Computed values

Compound; Space group; System; lab value; Theory; Remark; Result
Y₆ZnS₅; C2/m; -; -; r²SCAN; -; calculated band gap 0.00 eV
BaBe₂ZnB₂O₆F₂; P3̄; -; -; SevenNet-0 (machine-learned potential); -; "elastic constant C44 27.74 GPa; Poisson's ratio (Hill average) 0.269"
Nb8W; I4/mmm; -; -; r²SCAN; -; "interband ε2 (0.5 eV) 59; interband ε2 (0.75 eV) 18; interband ε2 (1 eV) 12; interband ε2 (1.25 eV) 13; interband ε2 (1.5 eV) 16; interband ε2 (2 eV) 21"
Ba₃Zn₂Sb₂As₂; C2/m; -; -; r2SCAN+rVV10; -; states at Fermi level with spin-orbit coupling 0.08 per eV per atom
ZrPt4Al3; R-3m; -; -; r²SCAN; -; "reflectance (450 nm) 46 %; reflectance (550 nm) 57 %; reflectance (633 nm) 58 %; reflectance (650 nm) 60 %"
LaInO₃; P6₃cm; -; -; r²SCAN; -; "spontaneous polarisation 3.8 μC/cm²; switching barrier upper bound 0.9 meV/atom; polar well depth upper bound 0.9 meV/atom; ideal switching field upper bound 3.6 MV/cm; non-polar reference's energy above the crystal 0.9 meV/atom"
SrFeTeO₆; C2; -; -; r2SCAN+U; -; "field gradient Vzz (Te) 6.41 ×10²¹ V/m²; field gradient's asymmetry (Te) 0.66"
InₓBi₁₋ₓN (x = 0.933); P6₃mc; configurationally random alloy; -; r²SCAN; -; "mean nearest neighbour distances (In–N) 2.17 Å; mean nearest neighbour distances (Bi–N) 2.33 Å"
NiAuIn₄; P4/mmm; -; -; PBEsol; -; bulk modulus 86 GPa
perovskite NdGaO₃; -; -; volume 11.44 Å³/atom (diffraction); r²SCAN; -; volume 11.6 Å³/atom
KDyO₂; R3̄m; -; -; r²SCAN; -; distance to the next valence band 0.00 eV
RbTmP₄O₁₂; P2₁/c; missing O atom, 4e site at (0.16, 0.71, 0.1), most favorable growth conditions for the defect; -; r2SCAN with HSE06 band edges; -; formation energy with Fermi level in mid gap 1.21 eV
Pb₂B₂S₅; P4₁2₁2; -; -; r²SCAN; -; electron effective mass 0.67 m_e
o-SiP₂; Pbam; missing P atom, Wyckoff position 4g (0.17, 0.3, 0); -; DD-RSH-CAM; further charges may be stable; "transition level above valence band (+1/0) 0.57 eV; transition level below conduction band (+1/0) 1.38 eV; transition level above valence band (0/-1) 1.15 eV; transition level below conduction band (0/-1) 0.79 eV"
Sm2O3; C2/m; -; formation enthalpy -433.9 kcal/mol (monoclinic, 298.15 K); B3LYP; -; formation energy -3.71 eV/atom
MgAlF5·2H2O; Imma; -; -; r²SCAN; -; "quadrupole coupling size (Al) 4.88 MHz; highest NQR line (Al) 1.46 MHz; field gradient Vzz (O) -15.9 ×10²¹ V/m²; field gradient's asymmetry (O) 0.65; quadrupole coupling size (O) 9.82 MHz; highest NQR line (O) 2.75 MHz"